First-principles data

crystal, symmetry, case, method, remark, result, measured
Mg2FeIr5Si2, P4/mbm, -, DFT-r2SCAN, -, Fermi-level density of states g(EF) in the presence of SOC 0.26 per eV per atom; E_coh (SOC) 5.41 eV atom⁻¹, -
zirconia(010) surface, No. 12, slab thickness = 7.4 Å, PET-MAD-S 1.6 (machine-learned potential), -, γ_surf 1.56 J m⁻², "ZrO2 (monoclinic, P21/c): mean surface energy 1.9 J/m² (surface enthalpy, derived from calorimetric data)"
Hf4CuAlN2, P-6m2, -, DFT-r2SCAN, -, Fermi-level density of states g(EF) in the presence of SOC 0.42 per eV per atom; E_coh (SOC) 6.19 eV atom⁻¹, -
RbGaTe2, No. 122, -, DD-RSH-CAM, -, bandgap calculated with the DD-RSH-CAM functional 2.59 eV, -
indium tellurate, No. 150, "antimony substituting for tellurium (Sb_Te), Wyck. 1a, frac. coords. 0 0 0", r2SCAN with HSE06 band edges, further charges may be stable, number of unpaired electrons (q = 0) 1; number of unpaired electrons (q = -1) 0.00, -
"InGaAs2(100) (P-4m2) [zincblende (110)] on OsSb2(010) (Pnnm), lattice match 2", -, -, r2SCAN+rVV10, -, interface separation energy 1.44 J m⁻²; smallest cross-interface atomic separation 2.56 Å; interfacial dipole 0.100 eV, -
YHfAl, No. 129, -, DFT-r2SCAN, -, elastic shear modulus 35.6 GPa; Young's modulus of elasticity 91.7 GPa; Poisson ratio (ν) 0.29; volumetric mass density 6.63 g/cm3; hydrostatic bulk modulus 71.4 GPa; universal anisotropy index (5G_V/GR + KV/KR − 6) 0.81, -
GeSbTe3, No. 160, "biaxial ε∥ = +4.5%, (0001) plane", DFT-HSE06, -, calculated band gap 0.00 eV, -
Fe5CoGa2, No. 115, -, revTPSS, -, average volume per atom 11.4 Å³ per atom, -
Zr7Cu10, No. 64, -, DFT-r2SCAN, -, elastic shear modulus 46 GPa; Young's modulus of elasticity 123 GPa, -
ordered Al0.5Ga0.5GeSe, No. 10, -, PBEsol+D3(BJ), doubtful: it includes the strain energy of another functional's geometry, formation enthalpy -0.37 eV atom⁻¹, -
Sb2O(SO4)(TeO3), No. 2, -, DFT-r2SCAN, -, hole effective mass mh* at 18° from the (100) normal 1.6 m0; mh* along [01−1] 2.1 m0; hole mass 10° off [1−1−1] 3.0 m0, -
ScInCl4, No. 60, -, r2SCAN+rVV10, -, principal component of the electric field gradient at the scandium site 0.75 ×10²¹ V/m²; scandium electric field gradient (EFG) asymmetry parameter 0.12; absolute value of the nuclear quadrupole coupling constant of scandium 3.98 MHz; highest-frequency Sc NQR line 0.851 MHz; principal component of the electric field gradient at the indium site 3.60 ×10²¹ V/m²; indium electric field gradient (EFG) asymmetry parameter 0.72, -
YPt9In2, No. 123, -, DFT-r2SCAN, "metallic, and in good metals electrons carry most of the heat", K/μ 2.92; longitudinal elastic wave velocity (vl) 4.17 km s⁻¹; S-wave velocity VS 2.02 km s⁻¹; average sound velocity 2.27 km s⁻¹; Debye temperature (ΘD) 265 K; minimum lattice thermal conductivity 0.70 W/m-K, -
PtSnO4, No. 10, ISPIN = 1, r2SCAN+rVV10, -, volumetric mass density 9.18 g/cm3; cohesive energy 4.78 eV atom⁻¹, -
C20H36N6NiS2, No. 2, -, r2SCAN+rVV10, -, principal component of the electric field gradient at the nickel site -14.1 ×10²¹ V/m²; nickel electric field gradient (EFG) asymmetry parameter 0.09; absolute value of the nuclear quadrupole coupling constant of nickel 55.1 MHz; highest-frequency Ni NQR line 27.6 MHz; principal component of the electric field gradient at the sulfur site 20.9 ×10²¹ V/m²; sulfur electric field gradient (EFG) asymmetry parameter 0.02, -
Mn11Pb2As6, P4mm, -, DFT-r2SCAN, -, volumetric mass density 7.07 g/cm3; ΔE vs. competing phases 59 meV atom⁻¹; cohesive energy 3.36 eV atom⁻¹; DOS at the Fermi level 0.36 per eV per atom, -
TiIrCoRu, No. 216, -, DFT-r2SCAN, -, average volume per atom 14.2 Å³ per atom, -
PrRu4B4(110) surface, No. 86, -, DFT (LDA), -, work function Φ 3.32 eV, -
Ca2Pd4Zn3, No. 64, -, DFT-r2SCAN, -, principal component of the electric field gradient at the calcium site -0.60 ×10²¹ V/m²; calcium electric field gradient (EFG) asymmetry parameter 0.86; absolute value of the nuclear quadrupole coupling constant of calcium 0.591 MHz; highest-frequency Ca NQR line 0.117 MHz, -
lanthanum fluorocarbonate, No. 189, "calcium substituting for lanthanum (Ca_La), under the most favorable growth conditions for the defect", r2SCAN with HSE06 band edges, "further charges may be stable; The perfect crystal gains by a distortion that a defect or a carrier set off in another calculation, so it is probably unstable at 0 K, and these numbers are for the undistorted form", "defect formation energy ΔHD,q (q = -1, EF = EV) 2.66 eV", -
NiCo(PO4)2, No. 11, -, r2SCAN+U, -, E above hull 103 meV atom⁻¹; volumetric mass density 3.95 g/cm3, -
barium bromoiodide, No. 62, -, r2SCAN+rVV10, -, "rms displacement u_rms of Br along [100] at T = 298 K 0.128 Å; square root of the b-axis mean-square displacement of Br at 298 K 0.127 Å; root mean square atomic displacement (Br, ∥ c, 298 K) 0.122 Å", -
Ra2BiI, No. 166, -, r2SCAN+rVV10 shifted to the HSE06 gap, -, zero-frequency electronic refractive index 2.59; ε∞ 6.73; refractive index at 589 nm 2.96; double refraction at long wavelengths 0.064; birefringence Δn at 589 nm 0.039; direct absorption onset at α = 1 μm⁻¹ 1.46 eV, -
ZnAl2GeN4, No. 31, -, DD-RSH-CAM with spin-orbit coupling, -, calculated excess of the smallest direct bandgap over the fundamental bandgap at the DD-RSH-CAM level 0.00 eV, -
Pd7Ag2, No. 162, -, DFT-r2SCAN, -, elastic shear modulus 53 GPa; Young's modulus of elasticity 142 GPa, -
scheelite strontium tungstate, -, oxygen self-interstitial (O_i), r2SCAN with HSE06 band edges, -, number of unpaired electrons (q = +2) 0.00; number of unpaired electrons (q = +1) 1; number of unpaired electrons (q = 0) 0.00; number of unpaired electrons (q = -1) 1; number of unpaired electrons (q = -2) 0.00, -
ponomarevite (K4Cu4OCl10), -, -, DFT-r2SCAN, -, single-crystal elastic constant C46 0.5 GPa, -
Ba2CaUO6, No. 14, -, DFT-r2SCAN, -, E above hull 0.0 meV atom⁻¹; cohesive energy 6.26 eV atom⁻¹; volumetric mass density 6.58 g/cm3; E_form (SOC) -3.422 eV atom⁻¹, "Ba2CaUO6 (perovskite type): formation enthalpy -3295.8 kJ/mol, or -3.4159 eV/atom (298.15 K, solution calorimetry)"
trigonal selenium, No. 152, -, r2SCAN+D3(BJ), -, wavenumber of the lowest-lying optical phonon at the Brillouin zone centre (negative if imaginary) 107.1 cm-1; average lattice thermal conductivity at 300 K 2.092 W/m-K; κL perpendicular to c at 300 K 0.809 W/m-K; phonon thermal conductivity along the c-axis at 300 K 4.657 W/m-K; mean κ_lat of the monoisotopic crystal at T = 300 K 2.131 W/m-K, "thermal conductivity 2 W/(m K) (298 K), thermal conductivity 1.3 W/(m K) (in the basal plane, 300 K, compiled reference value), thermal conductivity 4.52 W/(m K) (gray (trigonal), along c, 298 K)"
Hf6MoAl, No. 139, -, DFT (LDA), -, calculated band gap 0.00 eV, -
vanadium dihydride, No. 139, -, DFT-r2SCAN, "metallic, and in good metals electrons carry most of the heat", K/μ 1.92; longitudinal elastic wave velocity (vl) 6.87 km s⁻¹; S-wave velocity VS 3.81 km s⁻¹; average sound velocity 4.25 km s⁻¹; Debye temperature (ΘD) 674 K; minimum lattice thermal conductivity 2.3 W/m-K, -